DFT results

compound, symmetry, case, theory, result, measured
tetragonal F1 Ga1, P4/nmm, -, r2SCAN+D4, energy of formation -1.63 eV/atom, -
cubic CsPbBr3, -, -, PBE, hole mass (harmonic mean over directions) 0.180 m_e, CsPbBr3 (Pnma): hole mass = 0.26 m_e (angle-resolved photoelectron spectroscopy)
triclinic F8 Hg3 Nb2 O2, P1, -, r2SCAN+rVV10, volume 16.3 Å³/atom, -
cubic Laves phase SrPd2, Fd-3m, "wavelength: 633, thickness: 10", PBEsol, yellowness b* 13; chroma C* 13; share of sunlight that a flat surface absorbs 44 %; transmittance of daylight through a film 10 nm thick 29 %; width of the hyperbolic range of photon energy 0.00 eV; contrast of the reflectance between polarisations at 633 nm 0 points, -
Sr2MgO2Br2, I4/mmm, -, r2SCAN+rVV10, volume 19.5 Å³/atom, -
LiBaLaCl6, P3, -, HSE06, theoretical least direct gap 6.01 eV, -
NiAs-type PdTe, -, "(0001) biaxial strain, ε = -1.5%", r²SCAN, volume 21.5 Å³/atom, unstrained PdTe (P63/mmc): volume = 21.17 Å³/atom (diffraction)
Ca3Fe2O5Cl2, Fmm2, -, r²SCAN, density 3.68 g/cm³; energy above competing phases 14 meV/atom; cohesive energy 5.19 eV/atom, -